{"compound": "WC-type hafnium monosulfide", "space_group": "P-6m2", "method": "LDA", "remark": "without LO-TO splitting", "highest-frequency Γ mode without LO–TO splitting [cm⁻¹]": 330}
{"compound": "CdBrF", "space_group": "Pmmn", "method": "r2SCAN+rVV10", "total magnetic moment per atom [μB/atom]": 0.0}
{"compound": "ZnCd3Se4", "space_group": "Pm", "method": "HSE06@PBE", "calculated Eg^dir [eV]": 1.501}
{"compound": "TaTl3O4", "space_group": "I-43m", "method": "r2SCAN", "hole effective mass (harmonic mean over directions) [m0]": 1.481}
{"compound": "L10 GaTi", "method": "r2SCAN", "bulk modulus K [GPa]": 127}
{"compound": "Ba13O", "space_group": "R-3", "method": "r2SCAN", "cohesive energy [eV/atom]": 2.41}
{"compound": "ZnMgO2", "space_group": "P-4m2", "system": "(100) plane strained biaxially by +1%", "method": "PBEsol", "ν (Hill average)": 0.348, "aggregate compressional wave velocity VP [km/s]": 6.592, "polycrystalline shear wave velocity [km/s]": 3.183, "Debye characteristic temperature from elastic data [K]": 465.9}
{"compound": "Be2V2ZrB2", "space_group": "Cmmm", "method": "r2SCAN", "formation energy per atom [eV/atom]": -0.5}
{"compound": "Bi3S4Br", "space_group": "C2/m", "method": "r2SCAN+rVV10", "calculated band gap Eg [eV]": 0.9}
{"compound": "beta-cristobalite silicon dioxide", "space_group": "I-42d", "system": "(001) plane strained biaxially by +0.75%", "method": "PBE+D3(BJ)", "calculated band gap Eg [eV]": 6.5, "measured": "unstrained SiO2 (phase not stated): band gap 9.0 eV (300 K)"}
{"compound": "magnesium orthotellurate (Mg3TeO6)", "space_group": "R3", "method": "r2SCAN+rVV10", "formation energy per atom [eV/atom]": -2.4}
{"compound": "nickel(II) telluride (NiTe)", "space_group": "R-3m", "method": "r2SCAN+rVV10", "atomic volume [Å³/atom]": 20, "measured": "NiTe (P63/mmc): volume 18.15 Å³/atom (diffraction)"}
{"compound": "WOsCs2O8", "space_group": "I-42m", "method": "r2SCAN", "formation energy per atom [eV/atom]": -1.8}
{"compound": "PbGeO3", "space_group": "R-3", "method": "PBE", "total magnetic moment per atom [μB/atom]": 0.0}
{"compound": "Lu", "space_group": "P63/mmc", "method": "PBEsol", "atomic volume [Å³/atom]": 27, "measured": "volume 29.50 Å³/atom (diffraction)"}
{"compound": "SrFeO3", "space_group": "R3m", "method": "r2SCAN", "density [g/cm^3]": 5.37, "energy above the lowest-energy combination of other phases [meV per atom]": 38, "cohesive energy [eV/atom]": 5.24, "measured": "SrFeO3 (perovskite, Pm-3m): density 5.488 g/cm³ (from unit-cell volume)"}
{"compound": "TiVMoB7", "space_group": "R-3m", "method": "PBEsol, at 300 K with vibrations", "vibrationally corrected PBEsol equilibrium volume at 300 K [Å³/atom]": 8.23}
{"compound": "ScYK2O4", "space_group": "C2/m", "method": "HSE06", "calculated Eg^dir [eV]": 5.47}
{"compound": "LuPbCsF6", "space_group": "C2/c", "method": "PBE", "atomic volume [Å³/atom]": 19}
{"compound": "Co2Na3SbO6", "space_group": "C2/m", "method": "r2SCAN+U", "density [g/cm^3]": 5.05, "energy above the lowest-energy combination of other phases [meV per atom]": -50}
{"compound": "AlBiBaS4", "space_group": "P2_1/c", "method": "r2SCAN+rVV10", "formation energy per atom [eV/atom]": -1.4}
{"compound": "Cu2AgIr", "space_group": "P3m1", "method": "r2SCAN", "ab-plane ρ × λ [10⁻¹⁶ Ω m²]": 6.698, "ρ0 × λ (∥ c) [10⁻¹⁶ Ω m²]": 12.99}
{"compound": "iron (Fe)", "space_group": "Fm-3m", "method": "PBE", "remark": "doubtful", "atomic volume [Å³/atom]": 10, "measured": "volume 11.58 Å³/atom (diffraction)"}
{"compound": "Al2Mg2Si2O9", "space_group": "P-3c1", "method": "r2SCAN", "density [g/cm^3]": 3.92, "energy above the lowest-energy combination of other phases [meV per atom]": 167, "cohesive energy [eV/atom]": 6.02}
{"compound": "VZn3", "space_group": "Pm-3m", "system": "at 8 GPa", "method": "PBEsol", "lattice parameter a [Å]": 3.700, "density [g/cm^3]": 8.097, "mean nearest-neighbor separation [Å]": 2.617, "shortest V nearest-neighbour distance [Å]": 2.617, "longest V bond length in the first coordination shell [Å]": 2.617, "dilatation ΔV/V [%]": -5.091, "measured": "VZn3 (Pm-3m) at ambient pressure: a = 3.848 Å (diffraction)"}
{"compound": "zincblende gallium(III) arsenide", "space_group": "F-43m", "method": "PET-OMAD-S+D3(BJ) (machine-learned potential)", "atomic volume [Å³/atom]": 22, "measured": "volume 22.59 Å³/atom (diffraction)"}
{"compound": "SnCd2MgO4", "space_group": "Amm2", "system": "ε_[010] = -1%, uniaxial", "method": "PBE+D3(BJ)", "hole effective mass (harmonic mean over directions) [m0]": 0.618, "strain energy Es [meV per atom]": 0.562, "uniaxial stress (+ tensile, − compressive) [GPa]": -0.610}
{"compound": "Rh2LuGe2", "space_group": "I4/mmm", "method": "r2SCAN", "maximum phonon frequency ω_max at the Gamma point (no NAC) [cm⁻¹]": 294, "wavenumber of the softest optical phonon [cm⁻¹]": 86, "ν(Lu) for oscillation in unison with its own images [cm⁻¹]": 73}
{"compound": "AlRuN2", "space_group": "P-4m2", "method": "PBEsol", "minimum optical phonon frequency ω_min at the Γ point (imaginary modes negative) [cm⁻¹]": 186.5}
{"compound": "V2CdO5Cl2", "space_group": "C2/m", "method": "r2SCAN+rVV10", "density [g/cm^3]": 3.61, "cohesive energy [eV/atom]": 4.94}
{"compound": "rhabdophane-type lanthanum orthophosphate", "method": "r2SCAN+rVV10", "calculated Eg^dir [eV]": 5.68, "measured": "LaPO4 (P21/c): band gap 8.7 eV"}
{"compound": "AlB2-type ScB2", "space_group": "P6/mmm", "method": "r2SCAN", "ρph(300 K) in the ab plane [μΩ·cm]": 8.459, "c-axis electron-phonon resistivity at 300 K [μΩ·cm]": 9.400, "total EPC strength λ": 0.319, "mean free path of electrons at 300 K [nm]": 13.46, "measured": "resistivity 15 μΩ cm (295 K), resistivity 55 μΩ cm"}